First-principles data

monoclinic Ti4Co2AgIn4 [P2/m]
functional: r2SCAN
bulk modulus: 105 GPa

cubic Sc6Pd7Al16 [Fm-3m]
functional: r2SCAN
bulk modulus: 123 GPa

khatyrkite (copper dialuminide)
functional: r2SCAN
bulk modulus: 115 GPa
experiment: bulk modulus = 113.4 GPa (4.2 K, ultrasonic pulse-echo)

orthorhombic CuIrNiAl [Pmmm]
functional: PBEsol
bulk modulus: 220 GPa

La5B4N9 [Pbcm]
functional: r2SCAN
bulk modulus: 133 GPa

MgHgO2 [R-3m]
functional: r2SCAN
bulk modulus: 107 GPa

cubic ordered CoSn0.25Si1.75 [P-43m]
functional: PBEsol
bulk modulus: 180 GPa

trigonal Cs2Mo6Se3S3 [P-3]
functional: r²SCAN+rVV10
bulk modulus: 38 GPa